[r2SCANh] orthorhombic silicon disulfide: cell volume per atom = 26.6 Å^3/atom; vs experiment: volume 24.65 Å³/atom (diffraction)
[r2SCAN] PdPtScY (F-43m): cell volume per atom = 19.5 Å^3/atom
[PBEsol] InIrRhTa (I-4m2): cell volume per atom = 15.8 Å^3/atom
[PET-MAD-S 1.6 (machine-learned potential)] Hf5Pt3 (P-4m2), +1% axial strain in the [001] direction: cell volume per atom = 18.6 Å^3/atom
[PET-MAD-S 1.6 (machine-learned potential)] Sn2Ge3Se3Te2 (R-3m): cell volume per atom = 26.1 Å^3/atom
[rSCAN] SiSSe (I212121): cell volume per atom = 24.3 Å^3/atom
[r2SCAN] FLuO3Ti (P21/c), spin polarisation off: cell volume per atom = 11.4 Å^3/atom
[r2SCAN] BaCu2W (Pmma): cell volume per atom = 22.9 Å^3/atom
[r2SCAN] Ba3TiMoO8 (R3m): cell volume per atom = 16.8 Å^3/atom
[r2SCAN+rVV10] GeS7TaW (P2/m): cell volume per atom = 20.7 Å^3/atom
[r2SCAN+rVV10] P2S6Te (R3): cell volume per atom = 23.6 Å^3/atom
[r2SCAN+U+rVV10] Cl8CrH2Tl (P-1): cell volume per atom = 22.5 Å^3/atom